We ran PBE on hexagonal RbEuGdF6 (space group P-6, no. 174) and found that its maximum local magnetic moment is 6.70 μ_B, its saturation magnetic polarisation J_s is 0.00 T and its energy by which FM order is favored over the best competing order is -6 meV per magnetic atom.
We ran a test of r2SCAN+U's magnetic order (no splitting calculated) on Fe3SbAs2O12 (space group P2/c) and found that its HSE06-calculated average altermagnetic (AM) splitting of opposite-spin bands is 0.000 eV.
When tetragonal GaAl2Sb2As (space group I-4m2, no. 119) is calculated with BLYP+D3, the lowest ω_opt(Γ) (< 0 if imaginary) is 63.48 cm⁻¹.
When tetragonal Al2AsP (space group P-4m2, no. 115) is calculated with GFN1-xTB (tight binding), the energy of mixing ΔE_mix (reference states: AlAs and AlP, both in space group F-43m) is -28.20 meV per atom.
We ran r²SCAN on trigonal Cs2Ce(PO4)2 (space group P-3, no. 147) and found that its formation energy per atom is -2.78 eV per atom.
When orthorhombic Na2TiSe2S (space group Pmmn, no. 59) is calculated with r2SCAN+rVV10, the volume is 22.3 A^3/atom.
We ran LDA on rock-salt TaC (space group Fm-3m) and found that its volume is 10.8 A^3/atom. In experiments on it, the volume is 11.04 Å³/atom (diffraction).
We ran PBEsol on HSE06 bands + SOC on perovskite potassium magnesium hydride (uniaxial strain ∥ [111]: -2.25%) and found that its isotropically averaged electron mobility μ_e at 300 K is 975.3 cm² V⁻¹ s⁻¹, its μ_e along the stress axis at 300 K is 1035 cm² V⁻¹ s⁻¹, its μ_n (⊥ stress, avg., 300 K) is 945.6 cm² V⁻¹ s⁻¹, its directionally averaged hole mobility at 300 K is 220.2 cm² V⁻¹ s⁻¹, its hole mobility along the stress direction at 300 K is 229.0 cm² V⁻¹ s⁻¹ and its mean hole mobility transverse to the applied stress at 300 K is 215.7 cm² V⁻¹ s⁻¹.